First-principles data

We ran r²SCAN+rVV10 on Sb16Te3 (space group R-3m) and found that its plasma frequency ω$_{p}$ is 1.45 eV, its Fermi-surface rms average of v$_{F}$ is 5.76 ×10⁵ m/s, its ρ$_{0λ}$ product is 148 ×10⁻¹⁶ Ω m², its lowest Drude plasma frequency is 1.11 eV, its ω$_{p}$,max is 1.59 eV and its best-axis ρλ is 125 ×10⁻¹⁶ Ω m². We ran DFT (r2SCAN) on Y2CuAgSn2 (space group Pm) and found that its N(E$_{F}$) is 0.13 per eV per atom. We ran GFN1-xTB (tight binding) on zinc-blende GaN (space group F-43m) and found that its V/N is 13 Å^3/atom. As measured, GaN (P63mc) has a volume of 11.52 Å³/atom (diffraction). When an arsenic dopant on a selenium site in monoclinic CuSe$_{2}$Y (space group P2/m, #10) (2n site at (0.26, 0.5, 0.17), growth conditions most favorable to the defect) is calculated with r²SCAN with HSE06 band edges (remark: further charges may be stable), the ΔE$_{f}$(q = -1) with the Fermi energy at the VBM is 2.00 eV. We ran DFT (r2SCAN) on the tetragonal GaKTe$_{2}$(110) surface (space group I-42d, #122) and found that its surface energy is 0.2 J m-2. When K2PdAs2Se6 (space group P-3) is calculated with hybrid DFT (HSE06), the theoretical band gap is 0.8 eV. We ran DFT (r2SCAN) on a neutral platinum monovacancy in monoclinic NiPtSi$_{2}$ (space group P2$_{1}$/m, #11) (Pt-rich regime) and found that its unrelaxed E$_{form}$ is 3.12 eV. We ran DFT (PBEsol) on monoclinic NbO$_{16}$Sc$_{4}$Ta$_{3}$ (space group C2, #5) and found that its effective mass of electrons is 1.87 mₑ. When rhombohedral InSbTe$_{2}$ (space group R-3m, #166) is calculated with DFT (r2SCAN), the theoretical energy separation between the highest filled and lowest empty states is 0.000 eV. We ran DFT (r2SCAN) on monoclinic As$_{2}$GeO$_{8}$Sr (space group C2/m, #12) (remark: doubtful: two programs disagree under PBEsol) and found that its average nearest-neighbor distance is 1.770 Å. We ran r²SCAN+rVV10 on monoclinic CdMgSeTe (space group Cc, #9) and found that its energy separation between the two highest valence bands is 0.05 eV. When orthorhombic AuCaSr (space group Pnma, #62) is calculated with DFT (r2SCAN), the magnitude of the Ca quadrupole coupling constant is 0.839 MHz and the Ca NQR frequency ν$_{NQR}$ (highest line) is 0.165 MHz. When In4NAs3 (space group Pmm2) is calculated with HSEsol, the electronic density of states near the Fermi level (within about 0.4 eV) is 0.028 states/eV per atom. When monoclinic Ag$_{2}$Cl$_{6}$V (space group P2$_{1}$/c, #14) is calculated with r²SCAN+U+rVV10, the ΔH$_{f}$ is -1.0 eV/atom. We ran r²SCAN+U on cubic Mg$_{3}$O$_{4}$V (space group Pm-3m, #221) and found that its average Mg Bader charge is 1.75 e, its average V Bader charge is 1.46 e and its average O Bader charge is -1.67 e. We ran DFT (r2SCAN) on Mn2NdSi2(101) (space group I4/mmm) (terminated by a half-occupied layer of Nd over Mn) and found that its surface energy is 1.7 J m-2.